With GGA-PBE, we obtain for Zr2Ta3OsSi2 (space group P4/mmm) a mean atomic volume of 18.0 Å3/atom.

Calculations on CeMgF6 (space group R-3) with r2SCAN+U yield a mean atomic volume of 15.8 Å3/atom.

Experimentally, Ti (Im-3m) has a volume of 17.68 Å³/atom (298 K, diffraction). With GFN1-xTB (tight binding), we obtain for body-centered cubic Ti a mean atomic volume of 17.7 Å3/atom.

Experimentally, ScGa3 (Pm-3m) has a volume of 17.17 Å³/atom (diffraction). Calculations on L12 ScGa3 (space group Pm-3m) with CHGNet 0.3.0 (machine-learned potential) yield a mean atomic volume of 17.6 Å3/atom.

Calculations on Ba2NiTcO6 (space group P63mc) with r2SCAN meta-GGA yield a mean atomic volume of 13.4 Å3/atom.

Calculations on Na3Rh7B6 (space group F222) with r2SCAN meta-GGA yield a mean atomic volume of 13.4 Å3/atom.

With r2SCAN+rVV10, we obtain for NaTe (space group Cmcm) a mean atomic volume of 31.8 Å3/atom.

With GGA-PBE, we obtain for CeTa2Si2N (space group P4/mmm) a mean atomic volume of 16.7 Å3/atom.

When CuAlO2 (P63/mmc) is measured, the volume is 9.99 Å³/atom (diffraction). With r2SCAN meta-GGA, we obtain for 2H delafossite CuAlO2 a mean atomic volume of 9.9 Å3/atom.

In the lab, VO2 (P21/c) shows a volume of 9.84 Å³/atom (diffraction). Calculations on VO2 (space group Pbcn) with GGA-PBEsol yield a mean atomic volume of 9.5 Å3/atom.

With r2SCAN meta-GGA, we obtain for LuZrTc4 (space group P63mc) a mean atomic volume of 17.3 Å3/atom.

Calculations on D022 VAl3 with PET-OMAD-S (machine-learned potential) yield a mean atomic volume of 14.4 Å3/atom.

With r2SCAN meta-GGA, we obtain for K3Cu4Co2S6 (space group C2/m) a mean atomic volume of 19.4 Å3/atom.

In the lab, BN (F-43m) shows a volume of 5.91 Å³/atom (diffraction). Calculations on BN (space group P63/mmc) with r2SCAN+D3(BJ) yield a mean atomic volume of 5.3 Å3/atom.

Calculations on Bi2MnO6 (space group P-31m) with r2SCAN+rVV10 yield a mean atomic volume of 12.4 Å3/atom.

With r2SCAN meta-GGA, we obtain for Pd3Ag5Cd8 (space group P4/mmm) a mean atomic volume of 18.0 Å3/atom.

In the lab, K2S (Fm-3m) at ambient pressure shows a volume of 33.65 Å³/atom (diffraction). Calculations on antifluorite K2S (external pressure of 4 GPa) with GGA-PBE yield a mean atomic volume of 29.5 Å3/atom.

With PBE+U, we obtain for LiTi2VF11 (space group C2/m) a mean atomic volume of 12.7 Å3/atom.

Calculations on ThIr2Zn3 (space group P6/mmm) with r2SCAN meta-GGA yield a mean atomic volume of 17.3 Å3/atom.

In experiments on unstrained MgSb2O6 (P42/mnm), the volume is 10.97 Å³/atom (diffraction). Calculations on MgSb2O6 (space group P42/mnm) (+3% biaxial strain in the (001) plane) with GGA-PBE yield a mean atomic volume of 12.2 Å3/atom.

Calculations on Li3PdAl (space group R-3m) with r2SCAN meta-GGA yield a mean atomic volume of 14.8 Å3/atom.

With HSE06 hybrid DFT, we obtain for Sr3Al2P4 (space group C2/c) a mean atomic volume of 24.8 Å3/atom.

With r2SCAN meta-GGA, we obtain for Li2AgBr3 (space group P-3m1) a mean atomic volume of 22.0 Å3/atom.

With r2SCAN+rVV10, we obtain for LiSr2ReN4 (space group P21/m) a mean atomic volume of 14.7 Å3/atom.